{"compound": "TiW7", "space_group": "No. 229", "method": "MACE-MPA-0 (machine-learned potential)", "volume per atom [Å3/atom]": 16}
{"compound": "KYGe4", "space_group": "No. 166", "method": "GGA-PBEsol", "magnetic moment per atom [Bohr magnetons per atom]": 0.0}
{"compound": "HfRuTi2N4", "space_group": "No. 99", "method": "GGA-PBEsol", "E_form [eV per atom]": -1.3}
{"compound": "CoBeB3", "space_group": "No. 31", "method": "r²SCAN", "mass density [g cm⁻³]": 4.40, "signed distance to the hull of all other phases (positive above) [meV/atom]": 171, "atomization energy per atom [eV per atom]": 5.41, "electronic density of states at the Fermi level N(E_F) [per eV per atom]": 0.36}
{"compound": "Ga2CS", "space_group": "No. 194", "method": "PET-OMat-S (machine-learned potential)", "lowest zone-centre optic mode frequency (negative when imaginary) [1/cm]": -25.04}
{"compound": "WS2, doped with 10^20.6 cm⁻³ Ta, grown at 1100 °C with anion share 0.3 and 10^−3.5 bar of hydrogen, annealed at 425 °C", "method": "VASP (PBEsol)", "remark": "hydrogen from H2 or its compound with the anion, whichever gives it the lower chemical potential", "log₁₀ of the hole density in cm⁻³": 20.60, "solid solubility as log10(atoms/cm³)": 20.97, "dopant supersaturation [eV]": -0.303}
{"compound": "AlBNAs", "space_group": "R3m", "method": "rev-vdW-DF2", "lowest zone-centre optic mode frequency (negative when imaginary) [1/cm]": 154.4}
{"compound": "Rb3ScAs2O6", "space_group": "No. 164", "method": "HSE", "calculated direct band gap [eV]": 4.56}
{"compound": "TiVCN", "space_group": "No. 156", "method": "GGA-PBEsol", "longitudinal wave velocity of the polycrystalline aggregate [km/s]": 9.338, "aggregate shear-wave velocity V_S [km/s]": 5.211, "θ_D from the mean sound velocity [K]": 821.1}
{"compound": "LiAl(CN2)2", "space_group": "No. 10", "method": "r2SCAN+rVV10", "magnetic moment per atom [Bohr magnetons per atom]": 0.0}
{"compound": "AlB2-type hafnium diboride", "method": "DFT-LDA", "volume per atom [Å3/atom]": 10, "measured": "volume 9.90 Å³/atom (diffraction)"}
{"compound": "YCuAl3", "space_group": "No. 107", "method": "GGA-PBE", "calculated E_gap [eV]": 0.0}
{"compound": "Cs2Rb7I9", "space_group": "No. 38", "method": "r²SCAN", "mass density [g cm⁻³]": 3.19, "atomization energy per atom [eV per atom]": 2.68}
{"compound": "KHgAs", "space_group": "No. 194", "method": "r2SCAN+rVV10", "mass density [g cm⁻³]": 6.01, "signed distance to the hull of all other phases (positive above) [meV/atom]": -40, "atomization energy per atom [eV per atom]": 2.02, "electronic density of states at the Fermi level N(E_F) [per eV per atom]": 0.03}
{"compound": "Hg2CuTi-type Mn2CoSb", "method": "r²SCAN", "elastic shear modulus [GPa]": 27, "tensile modulus [GPa]": 73}
{"compound": "CaGeI4", "space_group": "No. 51", "method": "r2SCAN, averaged at 300 K", "mean hole effective mass m_h* [m_0]": 0.51}
{"compound": "Ba8Co6Nb2O23", "space_group": "No. 1", "method": "r2SCAN+U", "volume per atom [Å3/atom]": 14}
{"compound": "YRhPtSi", "space_group": "No. 63", "method": "r²SCAN", "magnetic moment per atom [Bohr magnetons per atom]": 0.0}
{"compound": "K6BiH2I", "space_group": "Fm-3m", "method": "HSE", "calculated E_gap [eV]": 2.0}
{"compound": "Sc2ZrTe3", "space_group": "No. 194", "method": "r²SCAN", "E_form [eV per atom]": -1.1}
{"compound": "TaMoN2", "space_group": "No. 44", "method": "SevenNet-0 (machine-learned potential)", "remark": "without LO-TO splitting", "maximum zone-center phonon frequency (no LO-TO splitting) [1/cm]": 426}
{"compound": "TiMoAs2", "space_group": "No. 11", "method": "r²SCAN", "volume per atom [Å3/atom]": 17}
{"compound": "ordered In0.5Ga0.5S", "space_group": "No. 187", "system": "biaxial ε_∥ = +1.5%, (0001) plane", "method": "DFT-LDA", "volume per atom [Å3/atom]": 23}
{"compound": "Sc7Pt3", "space_group": "No. 186", "method": "r²SCAN", "mass density [g cm⁻³]": 6.91, "signed distance to the hull of all other phases (positive above) [meV/atom]": 69, "atomization energy per atom [eV per atom]": 5.40, "electronic density of states at the Fermi level N(E_F) [per eV per atom]": 1.22}
{"compound": "Nb2TiC3", "space_group": "P-3m1", "method": "GGA-PBE", "volume per atom [Å3/atom]": 11}
{"compound": "Au2Br3", "space_group": "No. 167", "method": "r²SCAN", "remark": "doubtful: it includes the strain energy of another functional's geometry", "E_form [eV per atom]": -0.1}
{"compound": "Sr2TmNbO6", "space_group": "Imm2", "method": "HSE", "volume per atom [Å3/atom]": 14}
{"compound": "RhSiP", "space_group": "No. 216", "method": "GGA-PBEsol", "mass density [g cm⁻³]": 6.00, "electronic density of states at the Fermi level N(E_F) [per eV per atom]": 0.43}
{"compound": "HfNbC2", "space_group": "No. 141", "method": "r²SCAN", "lowest zone-centre optic mode frequency (negative when imaginary) [1/cm]": 171.9}
{"compound": "trithorium tetraphosphide (Th3P4)", "space_group": "No. 220", "method": "r²SCAN", "mass density [g cm⁻³]": 8.35, "signed distance to the hull of all other phases (positive above) [meV/atom]": -97, "atomization energy per atom [eV per atom]": 6.11, "measured": "density 8.44 g/cm³ (cubic, 298 K)"}
{"compound": "niobium(IV) sulfide (NbS2)", "space_group": "No. 166", "system": "atomically thin sheet, 2L", "method": "PBE+D3(BJ)", "energy of cleavage [J m⁻²]": 0.5}
{"compound": "chalcopyrite Ga0.5Al0.5P", "method": "r2SCAN with spin-orbit coupling", "spin-orbit split-off energy Δ_SO (r2SCAN) [eV]": 0.068, "VBM spin splitting (r2SCAN) [meV]": 0.000, "α_R (VBM, r2SCAN) [eV Å]": 0.00, "r2SCAN spin splitting at the conduction band minimum [meV]": 0.000, "CBM Rashba splitting parameter calculated with r²SCAN [eV Å]": 0.04}